{"compound": "AlN (aluminum nitride)", "method": "HSE06", "theoretical VBM–CBM gap [eV]": 5.56, "experimental value": "band gap 6.2 eV (wurtzite, 300 K, direct)"}
{"compound": "cubic BAs (boron arsenide)", "space_group": "F-43m, #216", "system": "on the lattice of BP", "method": "PBEsol", "theoretical VBM–CBM gap [eV]": 0.90, "experimental value": "unstrained BAs (cubic (zinc blende), F-43m): band gap 1.82 eV (single crystal, 300 K, UV-visible absorption)"}
{"compound": "In2GaN3", "space_group": "P-3m1", "method": "HSE06", "theoretical VBM–CBM gap [eV]": 1.53}
{"compound": "ringwoodite (magnesium orthosilicate)", "method": "HSEsol", "theoretical VBM–CBM gap [eV]": 6.83, "experimental value": "Mg2SiO4 (forsterite, olivine, Pnma): band gap 8.8 eV (approximate)"}
{"compound": "rhombohedral BaAl₂O(BO₃)₂", "space_group": "R32, #155", "method": "HSE06", "theoretical VBM–CBM gap [eV]": 6.38, "experimental value": "optical gap 6.19 eV"}
{"compound": "RbSbBrF3", "space_group": "P-1", "method": "HSE06", "theoretical VBM–CBM gap [eV]": 4.77}
{"compound": "tetragonal KLiTe", "space_group": "P4/nmm, #129", "method": "HSEsol", "theoretical VBM–CBM gap [eV]": 3.26}
{"compound": "triclinic Cs₇Sr₁₇I₃₉", "space_group": "P1, #1", "method": "r2SCAN+rVV10", "theoretical VBM–CBM gap [eV]": 0.70}
{"compound": "InAl2As3", "space_group": "I-4m2", "method": "HSE06", "theoretical VBM–CBM gap [eV]": 1.90}
{"compound": "trigonal CdSnSeTe", "space_group": "P3m1, #156", "method": "HSEsol", "theoretical VBM–CBM gap [eV]": 0.00}
{"compound": "orthorhombic AuCu₃Sn₄", "space_group": "Pmma, #51", "system": "+2% biaxial strain in the (001) plane", "method": "PBEsol", "theoretical VBM–CBM gap [eV]": 0.00}
{"compound": "tetragonal PdPt₃S₄", "space_group": "P4₂/m, #84", "method": "HSE06", "theoretical VBM–CBM gap [eV]": 1.26}
{"compound": "tetragonal K₂MgH₂F₂", "space_group": "I4/mmm, #139", "method": "HSE06", "theoretical VBM–CBM gap [eV]": 6.00}
{"compound": "zinc-blende boron phosphide", "space_group": "F-43m, #216", "system": "+1.5% biaxial strain in the (110) plane, other dimensions held", "method": "GW (G0W0@PBE)", "theoretical VBM–CBM gap [eV]": 1.85, "experimental value": "unstrained BP (F-43m): band gap 2.0 eV (298 K)"}
{"compound": "monoclinic K₂Cu₂NiO₄", "space_group": "C2/m, #12", "method": "HSE06", "theoretical VBM–CBM gap [eV]": 2.36}
{"compound": "TaNbN2", "space_group": "P-6m2", "system": "on the lattice of TaNbC2", "method": "vdW-DF-C09", "theoretical VBM–CBM gap [eV]": 0.00}